According to r²SCAN+SOC, WTaC₂ [P3m1, No. 156] has a density of states N(E) averaged over approximately EF ± 0.2 eV of 0.577 states/eV per atom and an average Fermi velocity of 3.725 10⁵ m/s.
At the r2SCAN level, ScVNi₃Pt₃ [P6₃/mmc, No. 194] shows a highest magnetic moment on any atom of 0.90 Bohr magnetons, a saturation magnetization of 0.03 T, an absolute spin polarisation at the Fermi level of 83 % and an E(lowest non-FM order) − E(FM) of 14.1 meV per magnetic atom.
At the LDA level, antiperovskite Sr₃NBi shows an atomic volume of 26.8 Å³/atom.
As measured, Mg2NF (I41/amd) has a density of 3.07 g/cm³ (tetragonal, X-ray density, powder X-ray diffraction). At the r2SCAN level, L-Mg₂NF shows a calculated density of 3.10 g cm⁻³, a decomposition energy (negative if stable) of 4 meV atom⁻¹ and a cohesive energy of 4.29 eV atom⁻¹.
According to r2SCAN, RuNiSi₂ [P4/mmm, No. 123] has a calculated density of 7.668 g cm⁻³, an average nearest-neighbor distance of 2.454 Å, a cell parameter a of 2.908 Å, a lattice parameter c of 5.529 Å and a mean Ni-site bond distance (CN = 8) of 2.429 Å.
In the lab, Gd2O2S (P-3m1) shows an ordered moment of 6.78 μB (powder, for Gd, 1.8 K, magnetisation plateau above 12 T). At the r2SCAN level, hexagonal Gd2O2S [P-3m1] shows a highest magnetic moment on any atom of 6.86 Bohr magnetons, a saturation magnetization of 0.00 T and an E(lowest non-FM order) − E(FM) of -6 meV per magnetic atom.
In the lab, SrCl2 (Fm-3m) shows a bulk modulus of 32.83 GPa (fluorite, 300 K, isothermal, from single-crystal constants, pulse ultrasonic elastic constants). According to r²SCAN+rVV10, cubic strontium dichloride has a bulk modulus K of 40 GPa.
According to HSE06, RbMoReAs2 [Amm2] has a theoretical direct gap Eg^dir of 0.67 eV.
At the r²SCAN+rVV10 level, Pb₂SnBr₆ [I4/mmm, No. 139] shows a lowest optical phonon frequency ω_opt(Γ) of -41 1/cm and a top of the phonon spectrum at Γ with the LO–TO correction applied of 145 1/cm.
At the r2SCAN level, Hf2Fe3Si [P63/mmc] shows an atomic volume of 14.2 Å³/atom.
According to PBEsol, SnGeSi₄ [I4̄m2, No. 119] (biaxially strained by +1.5% in the (001) plane) (remark: without LO-TO splitting) has a maximum zone-center phonon frequency (no LO-TO splitting) of 449 1/cm.
At the LDA level, fluorite-type lanthanum dihydride [Fm3̄m, No. 225] (biaxially strained by +2% in the (001) plane) shows a minimum optical phonon frequency ω_min at the Γ point (imaginary modes negative) of 837.6 1/cm.